Calculated properties

Q: What does HSE give for Al3NP2 in P3m1 (-0.8% biaxial strain in the (11-20) plane)?
A: The theoretical band gap is 0.94 eV.

Q: What does GGA-PBEsol give for BaPbHf2O6 in P4/mmm (+5.4% shear deformation between [100] and [001])?
A: The theoretical band gap is 3.23 eV.

Q: What does HSE06@PBE give for beta-cristobalite SiO2 in I-42d (biaxial ε∥ = -1.5%, (001) plane)?
A: The theoretical band gap is 7.81 eV.
In the lab, unstrained SiO2 (P3121) shows a band gap of 8.6 eV (XPS valence edge plus core-level electron energy loss onset).

Task: estimate the r2SCAN+D4 result for CuTaBr3Cl3 in R3.
Answer: theoretical band gap 1.09 eV

Task: estimate the r2SCAN+rVV10 result for CsNaHfF6 in Pnma.
Answer: theoretical band gap 7.89 eV

Task: estimate the r2SCAN+rVV10 result for PbV2O6 in C2/m.
Answer: theoretical band gap 2.23 eV
Experimentally, PbV2O6 (Pnma) has a band gap of 2.6 eV.

Task: estimate the GGA-PBEsol result for Ir4ZnB3 in Pmmm.
Answer: theoretical band gap 0.00 eV

Task: estimate the r2SCAN+rVV10 result for LiBePdBr5 in Pm.
Answer: theoretical band gap 1.08 eV

Task: estimate the SCAN result for WMo3N4 in P-3m1 (biaxial ε∥ = +4.5%, (0001) plane).
Answer: theoretical band gap 0.00 eV

Task: estimate the r²SCAN result for YPb in Cmcm.
Answer: theoretical band gap 0.00 eV

Q: What does GGA-PBEsol give for a (100)-oriented CuMnAs surface in P4/nmm (7.1 Å thick layer) (remark: not the ground state)?
A: The theoretical band gap is 0.00 eV.

Task: estimate the r²SCAN result for LiTlCdO3 in C2/m.
Answer: theoretical band gap 0.71 eV

Q: What does DD-r2SCANH give for Be4OF6 in C2?
A: The theoretical band gap is 14.15 eV.

Task: estimate the WC result for AuLi in P63/mmc.
Answer: theoretical band gap 0.00 eV

Task: estimate the r2SCAN+D4 result for H7P3O5Cl2 in P1.
Answer: theoretical band gap 4.98 eV

Task: estimate the HSE result for CdCrS2 in I212121.
Answer: theoretical band gap 1.62 eV

Q: What does r2SCAN+rVV10 give for C3O2 in Cmc2_1?
A: The theoretical band gap is 1.70 eV.

Q: What does HSE give for ZnIn2S4 in R3m?
A: The theoretical band gap is 1.08 eV.
Experimentally, ZnIn2S4 (phase not stated) has a band gap of 2.4 eV.

Q: What does r²SCAN give for zinc blende CdSe in F-43m?
A: The theoretical band gap is 1.02 eV.
Experimentally, it has a band gap of 1.7 eV (sphalerite, 300 K, direct).

Q: What does DD-r2SCANH with spin-orbit coupling give for Lu2Hf4O11 in Cm?
A: The theoretical band gap is 6.88 eV.

Task: estimate the r2SCAN+rVV10 result for Te3SeO8 in P2_1.
Answer: theoretical band gap 3.40 eV

Task: estimate the PBE+D3 result for SbBr2F in I-4.
Answer: theoretical band gap 1.80 eV

Q: What does r²SCAN give for KSb(PO4)2 in R-3m?
A: The theoretical band gap is 3.36 eV.

Q: What does HSE give for WMo3Se4I4 in R3m?
A: The theoretical band gap is 1.82 eV.